First-principles data

r2SCAN+rVV10 gives C7H6N2O8 (C2) an elastic constant (C11) of 35.4 GPa, an elastic constant (C12) of 20.6 GPa, an elastic constant (C13) of 16.1 GPa, an elastic constant (C22) of 29.0 GPa, an elastic constant (C23) of 13.2 GPa and an elastic constant (C33) of 20.5 GPa. DFT (r2SCAN) gives the (001) surface of Hf4NbN5 (I4/m) (6.7 Å film) a mean distance to the nearest neighbour of 2.173 Å, a distance between the film's outermost nuclei of 4.766 Å and a shortest distance between two atoms of 2.013 Å. DFT-PBEsol gives cadmium-site mercury (HgCd) (site 4 of 7) in Cd7Se2Te5 (No. 160) (sublattice concentration 1/21) a substitution energy of 0.66 eV. DFT (r2SCAN) gives Ca6CuAg3 (P21/m) a volume of 29.8 Å³/atom. DFT-PBEsol gives GdCd2 (No. 227) a formation energy of -0.32 eV/atom. r2SCAN+rVV10 gives PtNaCsP2 (No. 63) an energy above hull of 50 meV/atom, a cohesive energy of 3.66 eV/atom, a density of 5.51 g/cm³ and a formation energy with spin-orbit coupling of -0.624 eV/atom. hybrid DFT (HSE06) gives Pb2CaTe3 (No. 12) a theoretical band gap of 1.78 eV. r2SCAN+rVV10 predicts that Pu2ThCs3Te6 (No. 12) has a net magnetic moment of 0.00 μB/atom. DFT (r2SCAN) gives Ni6La12Te (No. 204) an electrons outside the atoms per formula unit of 0.45. hybrid DFT (HSE06) gives ScBa2SbO6 (No. 225) a theoretical least direct gap of 5.40 eV, a theoretical band gap with spin-orbit coupling of 5.34 eV and a theoretical least direct gap with spin-orbit coupling of 5.40 eV. When it is measured, the band gap is 4.2 eV (powder, diffuse reflectance). DFT (r2SCAN) predicts that In8Mg15Ba6 (No. 225) has a theoretical band gap of 0.00 eV. HSE06 + spin-orbit coupling predicts that holes in AgNO3 (R3c) has a highest power factor over relaxation time (300 K) of 22 ×10¹⁰ W/(m K² s), a highest power factor over relaxation time (600 K) of 30 ×10¹⁰ W/(m K² s) and a highest power factor over relaxation time (900 K) of 29 ×10¹⁰ W/(m K² s).